Calculated properties

At the revTPSS level, RbKCaH₄ in I4mm shows a formation energy per atom of -0.4 eV atom⁻¹.

At the r2SCAN + SOC level, hole-type charge carriers in YSnF₇ in P2₁/c (remark: The holes are so heavy that they may hop rather than move in bands, which the calculation assumes) shows a thermopower S with 1e+18 carriers/cm³ at 900 K of 880 μV K⁻¹, a thermopower S with 1e+19 carriers/cm³ at 900 K of 682 μV K⁻¹, a thermopower S with 1e+20 carriers/cm³ at 900 K of 484 μV K⁻¹ and a thermopower S with 1e+21 carriers/cm³ at 900 K of 288 μV K⁻¹.

According to DFT-r2SCAN, a (101) slab of CaFePN in P4/nmm (Ca-terminated, with Fe beneath) has a surface energy σ of 1.6 J/m2.

According to DFT-r2SCAN, Ba₃YMg₄ in P4/mmm has a m(Y) of 0.09 μB.

According to DFT-r2SCAN, MgLi2SnTe4 in I-4 (at 3 GPa) has a lowest q = 0 optical phonon frequency ν_opt (minus sign if imaginary) of 36.60 1/cm.

At the DFT-r2SCAN level, the 99Ru nuclear gamma resonance (NGR) spectrum of La₂RuIr₃As₄ in P4̄m2 shows a Ru isomer shift δ (vs. Ru metal) of -0.66 mm/s, a ruthenium nuclear quadrupole coupling e²Qq of -0.49 mm/s, a Ru-site V_zz of -6.37 ×10²¹ V/m² and a η of the EFG at Ru of 0.00.

According to DFT-r2SCAN, Ba₂HfO₄ in Pbam has a shear modulus G of 44.6 GPa, a Young's modulus of 117 GPa, a Poisson ratio (ν) of 0.32, a ρ_calc of 7.29 g cm⁻³, a modulus of hydrostatic compression of 106 GPa and a universal anisotropy factor A_U of 1.0.

At the DFT-PBE level, NaCl-type LiBr shows an elastic stiffness coefficient c33 of 42.2 GPa, an elastic stiffness coefficient c44 of 19.2 GPa and an elastic stiffness coefficient c66 of 19.2 GPa. Experiment gives it a C44 of 19.3 GPa.